DFT results

We ran PBEsol on AlInN2 (space group R-3m, #166) (remark: doubtful) and found that its mean electron mass is 0.19 m_e. When HfPtSi (space group F-43m, #216) is calculated with LDA, the mean electron mass is 1.06 m_e. When In4GeSiS4 (space group P-3m1, #164) is calculated with r²SCAN, the mean electron mass is 0.31 m_e. We ran PBEsol on K2BrCl (space group P4/mmm) and found that its mean electron mass is 0.40 m_e. When Li4CuCl5 (space group P63mc, #186) is calculated with r2SCAN+rVV10, the mean electron mass is 0.55 m_e. When Si2ON2 (disilicon dinitride oxide) (space group Cc, #9) is calculated with r²SCAN, the mean electron mass is 0.48 m_e. We ran r2SCAN+rVV10 on InSbSe (space group P3m1) and found that its mean electron mass is 0.06 m_e. When AlBP2 (space group P-4m2, #115) is calculated with PBEsol, the mean electron mass is 0.43 m_e. We ran revPBE on B3 aluminum arsenide (P = 2 GPa) and found that its mean electron mass is 0.31 m_e. Measurements on AlAs (F-43m) at ambient pressure find an electron mass of 0.71 m_e (low temperature). When hexagonal zinc sulfide (P = 5 GPa) is calculated with mBJ, the mean electron mass is 0.27 m_e. Experiment gives ZnS (P63mc) at ambient pressure an electron mass of 0.28 m_e (experimental value quoted from Madelung's 1992 compilation). We ran PBEsol on CaMg2Bi2 (space group P-3m1, #164) and found that its mean electron mass is 0.04 m_e. When K2BaSnTe4 (space group I-42m, #121) is calculated with r2SCAN+rVV10, the mean electron mass is 0.41 m_e. We ran GLLB-SC on AgGaS2 (silver gallium sulfide) (space group I-42d, #122) (at the lattice parameters of AgGaSe2) and found that its mean electron mass is 0.16 m_e. When KYS2 (space group R-3m, #166) (uniaxially strained by +1.5% along [11-20], zero transverse strain) is calculated with r²SCAN (remark: doubtful), the mean electron mass is 0.59 m_e. When Cd2ZnSi2O7 (space group P-421m, #113) is calculated with r²SCAN, the mean electron mass is 0.35 m_e. When ZrSeS (space group P-3m1, #164) is calculated with HSE06 with spin-orbit coupling where it matters, the mean electron mass is 0.64 m_e. When delafossite CuScO2 (space group R-3m) is calculated with WC, the mean electron mass is 0.66 m_e. When Zr3SiO8 (space group P2/m, #10) (at the lattice parameters of Sn3SiO8) is calculated with PBEsol, the mean electron mass is 0.67 m_e. We ran PBEsol on Ga2PSb (space group P-4m2) (on the lattice of Ga2PAs) (remark: doubtful: the gap is so narrow that the bands may be inverted) and found that its mean electron mass is 0.12 m_e. When BPSe4 (space group I-4, #82) is calculated with PBEsol, the mean electron mass is 0.84 m_e. We ran revPBE on rock-salt strontium selenide (space group Fm-3m, #225) (uniaxial [110] strain of -1.6%) (remark: doubtful) and found that its mean electron mass is 0.41 m_e. When rock-salt calcium selenide (space group Fm-3m, #225) is calculated with rSCAN, the mean electron mass is 0.39 m_e. When K2SrC2O6 (space group R-3m, #166) is calculated with PBEsol, the mean electron mass is 0.68 m_e. We ran r2SCAN+rVV10 on Li4LaAsI4 (space group I4/mmm, #139) and found that its mean electron mass is 0.25 m_e.